Ti2Nb6Rh (space group C2/m); DFT-r2SCAN; width of the hyperbolic frequency range 0.00 eV; mean interband ε″ (800–2500 nm) 66
Ca4GaSnN2 (space group Amm2); DFT-r2SCAN; elastic constant C11 124 GPa; elastic constant C12 26.1 GPa; elastic constant C13 34.6 GPa; elastic constant C22 116 GPa; elastic constant C23 24.4 GPa; elastic constant C33 81.0 GPa
Zr2Si (space group I4/mcm), -0.8% biaxial strain in the (001) plane; PET-OMat-S (machine-learned potential); cell volume per atom 19.3 Å^3/atom [lab value: unstrained Zr2Si (I4/mcm): volume = 19.29 Å³/atom (diffraction)]
K3NaVCl6 (space group R-3c); DFT-HSE06; largest sphere-integrated V moment magnitude 2.50 μ_B
Nb3VS6 (space group P6322); DFT-r2SCAN; B_0 98 GPa
Sc5In2 (space group R-3m); DFT-r2SCAN; minimum Sc–In interatomic distance 2.93 Å
AgCu2TaSe4 (space group P-42m), vanadium-for-tantalum substitution, at the chemical potential limit most favorable to the defect; r2SCAN+rVV10 with HSE06 band edges; E_f(q = 0, E_F = E_VBM) 0.24 eV; E_f(q = -1, E_F = E_VBM) 1.96 eV; E_f(q = -2, E_F = E_VBM) 4.48 eV
(NH4)2Fe(SO4)2·6H2O (space group P21/c); r2SCAN+U+rVV10; magnetization 0.14 T
Rb2Te3 (space group Pnma), selenium-for-tellurium substitution (Se_{Te}), 4c site (0.01, 0.25, 0.7), most favorable growth conditions for this defect; r2SCAN+rVV10 with HSE06 band edges; energy of defect formation with the Fermi level at the gap centre 0.10 eV
RhPtCu (space group P3m1); DFT-r2SCAN; bare Drude plasma energy 6.14 eV; minimum unscreened plasma energy over polarizations 3.46 eV; plasmonic FOM (−Re ε/Im ε) at 633 nm 0.80; absorptance averaged over the solar spectrum in the opaque limit 24 %; light transmittance τ_v of a 10 nm layer 18 %; width of the hyperbolic frequency range 0.00 eV
La2Y6Sc (space group P-6m2); DFT-r2SCAN; local magnetic moment on La 0.20 μ_B; local magnetic moment on Sc -0.42 μ_B
YbSnF6 (space group R-3); DFT-HSE06; computed band gap 0.43 eV
SrCaAl2Si2N6 (space group P1); DFT-r2SCAN (remark: signs depend on the cell's orientation); r61 Pockels coefficient -0.20 pm/V; r22 Pockels coefficient -0.19 pm/V; r42 Pockels coefficient -0.18 pm/V; r21 Pockels coefficient 0.17 pm/V; r32 Pockels coefficient 0.13 pm/V; r43 Pockels coefficient 0.07 pm/V
LiCuO2 (space group C2/m); DFT-r2SCAN; net spin moment 0.00 μ_B/atom
F-43m GaAs(100) on I-42d ZnSnAs2(100), fit 3; r2SCAN+rVV10 with dielectric-dependent hybrid r2SCAN band edges (remark: not checked against measurements); valence band offset (film relative to the substrate) -0.25 eV; conduction band offset (film relative to the substrate) 0.47 eV
Ba2AuP (space group Fm-3m), at 300 kelvin; r2SCAN+rVV10; frequency at 50% cumulative lattice thermal conductivity for 100 nm grains 64 cm^-1; frequency at 90% cumulative lattice thermal conductivity for 100 nm grains 113 cm^-1
Li2BaMnV2O8 (space group P-3), at 300 K; r2SCAN+U; frequency at 50% cumulative lattice thermal conductivity 55 cm^-1; frequency at 90% cumulative lattice thermal conductivity 232 cm^-1
Cu2ZnSnSe2S2 (100) (space group Fmm2), outermost layer Cu2S2, subsurface ZnSnSe2; DFT-r2SCAN; workfunction 5.61 eV
Cd3Al3Sb2AsSe3 (space group Cm); AM05; direction-averaged hole mass m_h (harmonic mean) 0.185 m0
EuCaMgPAs (space group Cmc21); DFT-PBEsol; crystallographic density D_x 4.417 g cm⁻³; mean nearest-neighbour distance 2.705 Å; unit-cell parameter a 4.231 Å; lattice constant b 15.97 Å; lattice constant c 7.172 Å; Eu–neighbour distance averaged over the 9 closest atoms 3.242 Å
I41/amd TiO2(101) contacted by Pm-3m NdZn(110); r2SCAN+rVV10 with HSE06 band edges (remark: this method failed a lab check: a barrier's change between two metals on one substrate; 4f levels left out); Schottky barrier to the conduction band 0.07 eV; Schottky barrier to the valence band 3.52 eV
Cu3Ni(OH)6Br2 (space group R-3m); r2SCAN+U; electric field gradient (EFG) V_zz at copper nuclei -16.8 ×10²¹ V/m²; (V_xx − V_yy)/V_zz at the Cu site 0.17; Cu quadrupolar coupling constant C_Q (absolute value) 89.5 MHz; Cu NQR frequency ν_NQR (highest line) 45.0 MHz; electric field gradient (EFG) V_zz at nickel nuclei -0.37 ×10²¹ V/m²; (V_xx − V_yy)/V_zz at the Ni site 0.27
Sc2RuIn (space group P4/mmm), at 1.5 GPa; DFT-HSE06; computed band gap 0.00 eV
huntite-type YAl3(BO3)4, nitrogen-for-oxygen substitution (N_{O}), crystallographic site 9e, x/a = 0.41, y/b = 0, z/c = 0.5; r2SCAN with HSE06 band edges (remark: further charges may be stable); ZPL (e⁻ capture at q = 0) 4.51 eV; reorganization energy for electron capture by the q = 0 defect 1.57 eV; average phonon energy for electron capture in charge state 0 95 meV; lower bound on the electron–phonon coupling strength (Huang–Rhys S) for electron capture at defect charge 0 16.5; PL band maximum ħω_max for radiative capture of a CBM electron in charge state 0 2.95 eV
MoNi12Zn3 (space group P4/mmm); DFT-r2SCAN; cell volume per atom 11.1 Å^3/atom
Zr2TiSe6 (space group C2/m), conduction electrons; r2SCAN+SOC (remark: The undoped crystal's own electrons and holes change the coefficient by 10 μV/K or more up to 10¹⁹ per cm³ at 300 K, up to 10²⁰ at 600 K and up to 10²⁰ at 900 K, and the second set's often at heavier doping and lower temperature too. Those values, of which some even have their sign reversed, hang on the gap, and on giving electrons and holes the same relaxation time. r2SCAN usually makes a gap too narrow. HSE06 gives these bands a gap of 0.47 eV); S (600 K, doping 1e+18 cm⁻³) 47 μV K⁻¹; S (600 K, doping 1e+19 cm⁻³) 11 μV K⁻¹; S (600 K, doping 1e+20 cm⁻³) -202 μV K⁻¹; S (600 K, doping 1e+21 cm⁻³) -118 μV K⁻¹
Ag2MgSiSe3S (space group Cm), conduction electrons; r2SCAN+SOC; S (900 K, doping 1e+18 cm⁻³) -432 μV K⁻¹; S (900 K, doping 1e+19 cm⁻³) -240 μV K⁻¹; S (900 K, doping 1e+20 cm⁻³) -91 μV K⁻¹
Mg4VO5 (space group I4/m); r2SCAN+U and HSE06; frequency of the most intense IR-active phonon 430 cm^-1; infrared intensity I_IR of the strongest IR-active phonon 1772 km/mol; total infrared intensity 5880 km/mol; highest LO frequency of the IR-active modes 705 cm^-1
CuAl3Se5 (space group P1), p-type carriers; HSE06+SOC; highest power factor normalised by the relaxation time at room temperature 11 ×10¹⁰ W/(m K² s); highest power factor normalised by the relaxation time at 600 K 25 ×10¹⁰ W/(m K² s); highest power factor normalised by the relaxation time at 900 K 33 ×10¹⁰ W/(m K² s)
SrLaMgTaO6 (space group Pc), zirconium-for-lanthanum substitution (Zr_{La}); r2SCAN with HSE06 band edges; zero-phonon line for hole capture in charge state 0 4.74 eV; Franck-Condon shift d_FC for capture of a hole by a center of charge 0 1.02 eV; ⟨ħω⟩ (h⁺ capture, initial q = 0) 68 meV; lower bound on the Huang–Rhys factor S for hole capture in charge state 0 15.1; classical energy barrier for hole capture by multiphonon emission at charge 0 3.37 eV; free-to-bound emission peak (radiative hole capture, initial q = 0) 3.71 eV
MnMo2O8 (space group P-1), at 600 K; r2SCAN+U+rVV10; median phonon group velocity (heat-carrying modes, minimum-κ direction) 1.3 km s⁻¹; median relaxation time of heat-carrying phonons along the lowest-κ direction 5.6 ps
Mg8CoSn2 (space group C2/m); DFT-r2SCAN; unsigned on-site spin magnetic moment (Co, w/ SOC) 1.42 μ_B